Simulation summary

compound & space group & case & functional & remark & result & lab value \\
\hline
cubic sodium bromide (110)/rhombohedral RbYS2(10-14), fit 2 & - & - & r²SCAN+rVV10 & - & work of separation 0.430 J/m²; shortest distance across 2.70 Å; interface dipole -0.0800 eV & - \\
ZrNbMn2 & P4/mmm & - & PET-OMat-S (machine-learned potential) & - & elastic constant C44 41.40 GPa; Poisson's ratio (Hill average) 0.334; longitudinal speed of sound in a polycrystal 5.559 km/s; transverse speed of sound in a polycrystal 2.774 km/s; elastic Debye temperature 373.8 K & - \\
W5N6 & P63/mcm & (11-24) facet & r2SCAN & - & surface energy 2.78 J/m² & - \\
Zn2HfO4 & Pbam & - & HSE06 & - & calculated smallest direct gap 4.425 eV & - \\
Sr5Mo2N7 & P-1 & - & r²SCAN+rVV10 & - & density 4.92 g/cm³; energy above competing phases -14 meV/atom; cohesive energy 5.11 eV/atom & - \\
perite (PbBiO2Cl) & - & - & PBEsol & - & lattice constant a 5.616 Å; lattice constant b 12.268 Å; lattice constant c 5.571 Å & a = 5.627, b = 12.425, c = 5.575 Å (diffraction, on the paper's own axes) \\
cubic trilithium bismuthide & - & - & r2SCAN & - & calculated least direct gap with spin-orbit coupling 1.02 eV & - \\
Ca3Ga2N4 & C2/c & Va_Ga, in the growth that favours it most & r²SCAN with HSE06 band edges & further charges may be stable & formation energy with Fermi level at valence band top (charge -2) 6.17 eV; formation energy with Fermi level at valence band top (charge -3) 7.25 eV & - \\
Hf2Si2TeSe & P4mm & - & r2SCAN & - & lowest optical phonon at the zone centre (negative if imaginary) 70.56 cm⁻¹ & - \\
LaCu2Sn2 & P4/nmm & - & r2SCAN & - & density 7.79 g/cm³; energy above competing phases -22 meV/atom; cohesive energy 4.15 eV/atom; states at Fermi level 0.36 per eV per atom & - \\
Mo2Ni9Zn & P4/mmm & Va_Mo[0], Mo-rich & r2SCAN & - & formation energy 0.10 eV & - \\
BaGa4 & I4/mmm & (100) surface, 11.3 Å film & r2SCAN & - & work function 3.54 eV & - \\
NiPt on amorphous HfO2 & - & - & r2SCAN & a learned potential made the glass; this method failed a lab check: effective work function on HfO₂ & effective work function 4.816 eV & - \\
Bi2Sn3Se6 & R-3m & - & r²SCAN with spin–orbit coupling & The undoped crystal's own electrons and holes change the coefficient by 10 μV/K or more up to 10¹⁹ per cm³ at 300 K, up to 10²⁰ at 600 K and up to 10²⁰ at 900 K, and the second set's often at heavier doping and lower temperature too. Those values hang on the overlap, and on giving electrons and holes the same relaxation time. r2SCAN can close a real gap. HSE06 gives these bands a gap of 0.06 eV & undoped Seebeck coefficient (300 K) 106 μV/K; undoped Seebeck coefficient (600 K) 103 μV/K; undoped Seebeck coefficient (900 K) 84 μV/K & - \\
MoNiRh & Imm2 & - & r2SCAN & - & states at the Fermi level per eV per atom of its element (Mo 4d) 0.75; states at the Fermi level per eV per atom of its element (Ni 3d) 0.69; states at the Fermi level per eV per atom of its element (Rh 4d) 0.47 & - \\
ordered In0.2Ga0.8P & R3m & - & r2SCAN & - & hole mass (harmonic mean over directions) 0.288 m_e & - \\
LaZnAsO & R-3m & - & CAM-B3LYP & - & calculated smallest direct gap 4.142 eV & LaZnAsO (tetragonal ZrCuSiAs-type, P4/nmm): band gap = 1.5 eV (quoted from earlier work) \\
Ba2PO3N & Pnma & at 300 K & r2SCAN & - & cubic forces at classical thermal displacements percent of harmonic 15; four phonon percent of heat carrying phonons scattering 20; tunnelling percent of conductivity 20 & - \\
Zr3RhPtAuZn3 & P-6 & - & r2SCAN & - & interband ε2 (3 eV) 13; interband ε2 (5 eV) 9.4 & - \\
post-perovskite NaCoF3 & - & Cl_F (site 1 of 2), 1 in 18 & PBEsol+DMFT & - & largest lasting moment of a d shell in the paramagnet 2.940 μB; largest instantaneous moment of a d shell 2.950 μB & - \\
Sr10Mg2Fe3Mo5O30 & P-1 & - & r²SCAN+U & - & distance to the next valence band of its spin 0.32 eV & - \\
MgNbIr2 & P4/mmm & - & r2SCAN & - & quadrupole coupling size (Nb) 7.22 MHz; highest NQR line (Nb) 1.20 MHz & - \\
Ca2MnN3 & P-1 & - & r2SCAN & - & rms displacement along one axis at 0 K (Ca) 0.049 Å; rms displacement along one axis at 0 K (Mn) 0.037 Å; rms displacement along one axis at 0 K (N) 0.060 Å & - \\
Sr6As3O & Cmc21 & - & r²SCAN+rVV10 & - & formation energy -1.55 eV per atom & - \\